{"compound": "monoclinic HgPb2S5Sn2", "space_group": "Cm", "method": "PBEsol", "Hill shear modulus [GPa]": 25.27, "polycrystalline Young's modulus (Hill) [GPa]": 63.97, "VRH Poisson's ratio": 0.266, "longitudinal sound speed in the polycrystalline material [km s⁻¹]": 3.400, "S-wave velocity of the polycrystalline material [km s⁻¹]": 1.920}
{"compound": "orthorhombic Fe8MnNiPd2", "space_group": "Pmm2", "method": "PET-OMat-S (machine-learned potential)", "Hill shear modulus [GPa]": 57.89, "polycrystalline Young's modulus (Hill) [GPa]": 150.3, "VRH Poisson's ratio": 0.298, "longitudinal sound speed in the polycrystalline material [km s⁻¹]": 4.801, "S-wave velocity of the polycrystalline material [km s⁻¹]": 2.575, "ΘD (elastic) [K]": 371.3}
{"compound": "Zn3Cd3Se2Te4", "space_group": "P3m1", "method": "PET-MAD-S 1.6 (machine-learned potential)", "Hill shear modulus [GPa]": 17.73, "polycrystalline Young's modulus (Hill) [GPa]": 46.86, "elastic modulus C11 [GPa]": 65.64, "elastic modulus C12 [GPa]": 31.31, "elastic modulus C13 [GPa]": 28.30, "elastic modulus C33 [GPa]": 89.40}
{"compound": "tetragonal Hg2MgTe4Zn", "space_group": "P-4m2", "system": "in the CdHg2ZnTe4 lattice", "method": "PBEsol", "Hill shear modulus [GPa]": 14.90, "polycrystalline Young's modulus (Hill) [GPa]": 39.82, "elastic modulus C11 [GPa]": 65.67, "elastic modulus C12 [GPa]": 22.25, "elastic modulus C13 [GPa]": 34.21}
{"compound": "tetragonal Ba5OSb2Te", "space_group": "P4/mmm", "method": "MACE-MPA-0 (machine-learned potential)", "Hill shear modulus [GPa]": 17.81, "polycrystalline Young's modulus (Hill) [GPa]": 45.07, "elastic modulus C11 [GPa]": 60.06, "elastic modulus C12 [GPa]": 18.22, "elastic modulus C13 [GPa]": 16.91, "elastic modulus C33 [GPa]": 63.76}
{"compound": "monoclinic Na2S2ScSe2Y", "space_group": "P2/m", "method": "MACE-MPA-0 (machine-learned potential)", "Hill shear modulus [GPa]": 25.61, "polycrystalline Young's modulus (Hill) [GPa]": 63.55, "maximum zone-centre vibrational frequency of the computational cell [cm⁻¹]": 271.5, "E_mix (ref. Na2YScSe4 and Na2YScS4, both P2/m) [meV per atom]": 6.478, "VRH Poisson's ratio": 0.241, "longitudinal sound speed in the polycrystalline material [km s⁻¹]": 4.598}
{"compound": "LiCuSc2S4", "space_group": "I-42m", "method": "optB88-vdW", "Hill shear modulus [GPa]": 9.94, "polycrystalline Young's modulus (Hill) [GPa]": 28.10, "elastic modulus C11 [GPa]": 67.92, "elastic modulus C12 [GPa]": 52.87, "elastic modulus C13 [GPa]": 46.81}
{"compound": "orthorhombic Fe7Ni", "space_group": "Cmmm", "method": "EAM (force field)", "Hill shear modulus [GPa]": 62.44, "polycrystalline Young's modulus (Hill) [GPa]": 168.2, "VRH Poisson's ratio": 0.347, "longitudinal sound speed in the polycrystalline material [km s⁻¹]": 5.746, "S-wave velocity of the polycrystalline material [km s⁻¹]": 2.780, "ΘD (elastic) [K]": 411.5}
{"compound": "Al5AgSe8", "space_group": "F-43m", "method": "PET-MAD-S 1.6 (machine-learned potential)", "Hill shear modulus [GPa]": 26.16, "polycrystalline Young's modulus (Hill) [GPa]": 70.16, "elastic modulus C11 [GPa]": 90.19, "elastic modulus C12 [GPa]": 65.05, "elastic modulus C44 [GPa]": 42.53, "maximum zone-centre vibrational frequency of the computational cell [cm⁻¹]": 388.3}
{"compound": "K2Cd2F4BrCl", "space_group": "I4mm", "method": "PBEsol", "Hill shear modulus [GPa]": 9.45, "polycrystalline Young's modulus (Hill) [GPa]": 25.74, "elastic modulus C11 [GPa]": 62.47, "elastic modulus C12 [GPa]": 25.67, "elastic modulus C13 [GPa]": 26.40}
{"compound": "trigonal CuPd2Pt3", "space_group": "P-3m1", "method": "PET-OMat-S (machine-learned potential)", "Hill shear modulus [GPa]": 57.12, "polycrystalline Young's modulus (Hill) [GPa]": 156.7, "elastic modulus C11 [GPa]": 324.6, "elastic modulus C12 [GPa]": 157.9, "elastic modulus C13 [GPa]": 144.3, "elastic modulus C33 [GPa]": 292.4}
{"compound": "cubic CdCsF6NiRb", "space_group": "F-43m", "method": "r2SCAN", "remark": "not the ground state", "Hill shear modulus [GPa]": 35.47, "polycrystalline Young's modulus (Hill) [GPa]": 91.94, "largest single-site spin moment (m_max) [μ_B]": 1.759, "E_mix (ref. Rb2CdNiF6 and Cs2CdNiF6, both Fm-3m) [meV per atom]": 3.089, "VRH Poisson's ratio": 0.296, "longitudinal sound speed in the polycrystalline material [km s⁻¹]": 4.784}
{"compound": "monoclinic Al2As4Ba2Mg", "space_group": "C2/m", "method": "PBEsol", "Hill shear modulus [GPa]": 27.83, "polycrystalline Young's modulus (Hill) [GPa]": 70.08, "VRH Poisson's ratio": 0.259, "longitudinal sound speed in the polycrystalline material [km s⁻¹]": 4.205, "S-wave velocity of the polycrystalline material [km s⁻¹]": 2.398}
{"compound": "monoclinic Ga3InSe2Te2", "space_group": "Cm", "method": "PET-OMat-S+D3(BJ) (machine-learned potential)", "Hill shear modulus [GPa]": 14.30, "polycrystalline Young's modulus (Hill) [GPa]": 36.44, "VRH Poisson's ratio": 0.274}
{"compound": "monoclinic GeNbSiTaV2", "space_group": "Pm", "method": "PET-OMat-S (machine-learned potential)", "Hill shear modulus [GPa]": 76.46, "polycrystalline Young's modulus (Hill) [GPa]": 201.8, "VRH Poisson's ratio": 0.320, "longitudinal sound speed in the polycrystalline material [km s⁻¹]": 5.757, "S-wave velocity of the polycrystalline material [km s⁻¹]": 2.965, "ΘD (elastic) [K]": 399.4}
{"compound": "δ-Ni2Al3", "space_group": "P-3m1", "method": "PET-OMat-S (machine-learned potential)", "Hill shear modulus [GPa]": 84.46, "polycrystalline Young's modulus (Hill) [GPa]": 208.9, "elastic modulus C11 [GPa]": 235.8, "elastic modulus C12 [GPa]": 87.89, "elastic modulus C13 [GPa]": 64.80, "elastic modulus C33 [GPa]": 285.5, "experiment": "Young's modulus 229 GPa (nanoindentation)"}
{"compound": "orthorhombic Mg2S2Se3Zn3", "space_group": "Imm2", "method": "PBEsol", "Hill shear modulus [GPa]": 22.79, "polycrystalline Young's modulus (Hill) [GPa]": 60.88, "VRH Poisson's ratio": 0.336, "longitudinal sound speed in the polycrystalline material [km s⁻¹]": 4.774, "S-wave velocity of the polycrystalline material [km s⁻¹]": 2.374}
{"compound": "monoclinic CuFe2Hf2", "space_group": "C2/c", "method": "PET-OMat-S (machine-learned potential)", "Hill shear modulus [GPa]": 45.50, "polycrystalline Young's modulus (Hill) [GPa]": 123.9, "maximum zone-centre vibrational frequency of the computational cell [cm⁻¹]": 280.0, "VRH Poisson's ratio": 0.361, "longitudinal sound speed in the polycrystalline material [km s⁻¹]": 4.264, "S-wave velocity of the polycrystalline material [km s⁻¹]": 1.986}
{"compound": "monoclinic Mg2N4TaV", "space_group": "P2/m", "method": "SevenNet-0 (machine-learned potential)", "Hill shear modulus [GPa]": 64.53, "polycrystalline Young's modulus (Hill) [GPa]": 174.4, "maximum zone-centre vibrational frequency of the computational cell [cm⁻¹]": 517.5, "VRH Poisson's ratio": 0.352, "longitudinal sound speed in the polycrystalline material [km s⁻¹]": 6.427, "S-wave velocity of the polycrystalline material [km s⁻¹]": 3.075}
{"compound": "orthorhombic ordered Mg0.5Zn0.5Se", "space_group": "Pmma", "method": "PBEsol", "Hill shear modulus [GPa]": 17.60, "polycrystalline Young's modulus (Hill) [GPa]": 47.64, "VRH Poisson's ratio": 0.353, "longitudinal sound speed in the polycrystalline material [km s⁻¹]": 4.099, "S-wave velocity of the polycrystalline material [km s⁻¹]": 1.951}
{"compound": "tetragonal Lu3PtRu2", "space_group": "P4/mmm", "method": "MACE-MPA-0 (machine-learned potential)", "Hill shear modulus [GPa]": 51.43, "polycrystalline Young's modulus (Hill) [GPa]": 135.5, "elastic modulus C11 [GPa]": 237.1, "elastic modulus C12 [GPa]": 77.83, "elastic modulus C13 [GPa]": 80.17, "elastic modulus C33 [GPa]": 174.8}
{"compound": "TiCu2Al", "space_group": "P63/mmc", "method": "SevenNet-0 (machine-learned potential)", "Hill shear modulus [GPa]": 29.13, "polycrystalline Young's modulus (Hill) [GPa]": 80.98, "elastic modulus C11 [GPa]": 176.1, "elastic modulus C12 [GPa]": 118.2, "elastic modulus C13 [GPa]": 88.93, "elastic modulus C33 [GPa]": 164.2}
{"compound": "tetragonal AsO8VY2", "space_group": "I-4", "method": "r2SCAN", "Hill shear modulus [GPa]": 69.68, "polycrystalline Young's modulus (Hill) [GPa]": 182.2, "E_mix (ref. YVO4 and YAsO4, both I41/a) [meV per atom]": -1.782, "VRH Poisson's ratio": 0.307, "longitudinal sound speed in the polycrystalline material [km s⁻¹]": 7.024, "S-wave velocity of the polycrystalline material [km s⁻¹]": 3.703}
{"compound": "hexagonal C2SiW", "space_group": "P63mc", "method": "SevenNet-l3i5 (machine-learned potential)", "Hill shear modulus [GPa]": 72.64, "polycrystalline Young's modulus (Hill) [GPa]": 200.1, "elastic modulus C11 [GPa]": 406.5, "elastic modulus C12 [GPa]": 185.7, "elastic modulus C13 [GPa]": 207.8, "elastic modulus C33 [GPa]": 437.8}